Computed values

When CaY2Pd3 (P4/mmm, No. 123) is calculated with r2SCAN, the 450 nm reflectance is 37 %, the 550 nm reflectance is 54 %, the 633 nm reflectance is 66 % and the 650 nm reflectance is 67 %.
We ran r2SCAN shifted to the HSE06 gap on CsNa(SH)2 (I4/m, No. 87) and found that its E_onset (direct absorption, α = 1/μm) is 4.75 eV, its calculated offset of the absorption onset above the band gap is 0.35 eV, its E_onset (direct absorption, α = 10/μm) is 5.37 eV, its optical absorption coefficient for vertical transitions at a wavelength of 589 nm is 0.00 per μm and its ideal solar cell efficiency η (thickness L = 0.5 μm, direct absorption) is 0.0 %.
We ran r2SCAN with spin–orbit coupling on AuSn2As3 (Cc, No. 9) (remark: The undoped crystal's own electrons and holes change the coefficient by 10 μV/K or more up to 10²⁰ per cm³ at 300 K, up to 10²⁰ at 600 K and up to 10²¹ at 900 K, and the second set's often at heavier doping and lower temperature too. Those values, of which some even have their sign reversed, hang on the overlap, and on giving electrons and holes the same relaxation time. r2SCAN can close a real gap. HSE06 gives these bands no gap) and found that its Seebeck coefficient α at room temperature without doping is -10 μV/K, its Seebeck coefficient α at 600 K without doping is -24 μV/K and its Seebeck coefficient α at 900 K without doping is -36 μV/K.
We ran HSE06 on the Ba2La2Co4O11(001) surface (Pmmm, No. 47) (Co2O3 termination above 2 O, from the bulk band edges) and found that its surface electron affinity is 4.15 eV.
When ZrSe2Br2 (C2/m) (-3.6% biaxial strain in the (001) plane, other dimensions held) is calculated with MACE-MPA-0+D3(BJ) (machine-learned potential), the frequency of the lowest Γ-point optical mode (negative values denote imaginary frequencies) is 59.00 cm^-1.
We ran r2SCAN on Mg5Ag4Sn (P4/mmm) and found that its K0 is 64 GPa.
When Rb2PuCl6 (P63mc, No. 186) is calculated with r2SCAN+rVV10, the on-site magnetic moment m_Pu is 3.85 μ_B.
We ran HSE06 on Ni_Te in In2TeSe4 (I4/m, No. 87) (remark: further charges may be stable) and found that its (0/−) level relative to the valence band maximum is 1.41 eV and its (0/−) level's depth below the conduction band minimum is 0.64 eV.
We ran r2SCAN on K3Au5In (Imma) and found that its electric field gradient Vzz at In is 5.99 ×10²¹ V/m², its asymmetry parameter of the electric field gradient at In is 0.97, its unsigned quadrupole coupling constant (QCC) of In is 112 MHz and its maximum indium nuclear quadrupole resonance (NQR) frequency is 17.2 MHz.
When Pnma AlO2H(100) on Pm-3m BaSnO3(100) is calculated with r2SCAN+rVV10, the ideal work of separation (W_sep) is 0.920 J/m2, the minimum distance across the interface d_min is 2.04 angstrom and the interfacial dipole energy is 0.263 eV.
We ran r2SCAN on CrMoN4 (Pmmn, No. 59) and found that its net spin moment is 0.00 Bohr magnetons per atom.
We ran r2SCAN on Ca2PdSi2 (C2/m, No. 12) and found that its CIELAB lightness is 70, its colour parameter a* is -1, its CIELAB yellow-blue coordinate b* is -2 and its C* value in CIELAB color space is 2.
When CaZnZr2N4 (Cmcm, No. 63) is calculated with r2SCAN (remark: without LO-TO splitting), the highest-frequency Γ mode without LO–TO splitting is 770 cm^-1.
We ran r2SCAN on the (111) surface of Gd3ScO (Pm-3m) (ending in O over Gd3Sc and, on the other side, ending in Gd3Sc over O) and found that its γ_avg is 1.05 J/m2 and its mean direction-averaged surface stress (tensile positive) is -0.5 N/m.
We ran r2SCAN on Ca3Pt2Ga3 (Cmcm, No. 63) and found that its calculated energy gap is 0.00 eV.
We ran r2SCAN on Rh5In6 (Immm) and found that its shortest Rh–In distance is 2.74 angstrom.
When KSnAs (P63mc, No. 186) is calculated with HSE06, the calculated smallest direct band-gap energy Eg,dir is 0.92 eV, the calculated SOC-corrected band gap is 0.87 eV and the calculated smallest direct gap including spin–orbit coupling (SOC) is 0.89 eV. As measured, KSnAs (P63mc) has a band gap of 0.65 eV (powder, diffuse reflectance).
When Sr2Y4Cu2Fe2O13 (C2/c) is calculated with r2SCAN+U, the ΔEf is -2.81 eV atom⁻¹.
We ran r2SCAN+DMFT at 600 K with a fixed double counting on ScCoGe (P-62m) (double counting: fixed, bands: r2scan, kelvin: 600) (remark: with mostly assumed scattering) and found that its κel (DMFT, PM phase, T = 600 K) is 17.7 W/mK.
We ran DSH on BaSr3SbBr5 (Imm2, No. 44) and found that its calculated smallest direct gap is 2.965 eV.
We ran r2SCAN on HfPd2Pt5 (Fmmm, No. 69) and found that its maximum ρλ over the transport axes is 13.9 ×10⁻¹⁶ Ω m².
When LaMnSiN (P4/nmm) (spins ferromagnetic) is calculated with PBEsol, the net spin moment is 0.32 Bohr magnetons per atom.
We ran r2SCAN with spin–orbit coupling on C8H18N8O4S2 (P21/c) and found that its valence-band spin splitting is 0.00 meV, its VB spin-splitting coefficient α is 0.00 eV Å, its conduction-band spin splitting is 0.00 meV and its spin-splitting strength α in the conduction band is 0.00 eV Å.
We ran r2SCAN on the Th3Pd5-type Y3Si5(10-10) surface and found that its γ_surf is 0.91 J/m2.